hexagonal HfMnC (P-62m, #189)
functional: DFT (r2SCAN)
bulk modulus B0: 271 GPa

trigonal MoTeSe (P-3m1, #164)
functional: r2SCAN+rVV10
bulk modulus B0: 44 GPa

orthorhombic lithium orthotantalate (Pmn21, #31)
functional: DFT (r2SCAN)
bulk modulus B0: 64 GPa

orthorhombic WMoRh2 (Cmmm, #65)
functional: PET-OMAD-S (machine-learned potential)
bulk modulus B0: 267 GPa

triclinic C14H18N4O12Zn (P-1, #2)
functional: r2SCAN+rVV10
bulk modulus B0: 20 GPa

BaIr2O6 (P-31m)
functional: DFT (r2SCAN)
bulk modulus B0: 96 GPa

tetragonal Ta5WMo4 (P4/mmm, #123)
functional: DFT (r2SCAN)
bulk modulus B0: 243 GPa

Sr2Ir2InSi (P4mm)
functional: DFT (r2SCAN)
bulk modulus B0: 53 GPa

tetragonal Zr10Rh9CuSn2Bi8 (P-4, #81)
functional: DFT (r2SCAN)
bulk modulus B0: 130 GPa

tetragonal CoAuSn (I4/mmm, #139)
functional: MACE-MPA-0 (machine-learned potential)
bulk modulus B0: 92 GPa

monoclinic Cu2MgSiSeSTe2 (Cm, #8)
functional: rVV10+U
bulk modulus B0: 51 GPa

Mg4LaIn3 (P4/mmm)
functional: HISS
bulk modulus B0: 47 GPa

monoclinic CsRb3Pb4Br12 (Pm, #6)
functional: DFT-PBEsol
bulk modulus B0: 16 GPa

monoclinic Ba2Mg2As3 (C2/m, #12)
functional: r2SCAN+rVV10
bulk modulus B0: 47 GPa

trigonal Sr2Mg7As6 (P-31m, #162)
functional: DFT (r2SCAN)
bulk modulus B0: 53 GPa

tetragonal YMg2Cu2 (I4/mmm, #139)
functional: DFT (r2SCAN)
bulk modulus B0: 67 GPa

monoclinic Zr3Au2Zn4 (C2/m, #12)
functional: DFT (r2SCAN)
bulk modulus B0: 122 GPa

C14H15ClO2 (P21)
functional: r2SCAN+rVV10
bulk modulus B0: 10 GPa

monoclinic C4H2CsN3O4 (P21/c, #14)
functional: r2SCAN+rVV10
bulk modulus B0: 22 GPa

hexagonal Ba5Al6 (P-6m2, #187)
functional: DFT-PBEsol
bulk modulus B0: 30 GPa

Y2Si3Ge3 (Amm2), 1 + 1 superlattice
functional: PET-OMAD-S (machine-learned potential)
bulk modulus B0: 86 GPa

rhombohedral Zr8C3ON4 (R-3m, #166)
functional: DFT (r2SCAN)
bulk modulus B0: 243 GPa

zircon-type holmium phosphate
functional: BLYP, Reuss's bound, as under hydrostatic pressure
bulk modulus B0: 126 GPa
lab value: bulk modulus = 152 GPa (zircon, single crystal, 300 K, high-pressure single-crystal XRD)

rhombohedral Ag3VS3Te (R3m, #160)
functional: SevenNet-l3i5 (machine-learned potential)
bulk modulus B0: 23 GPa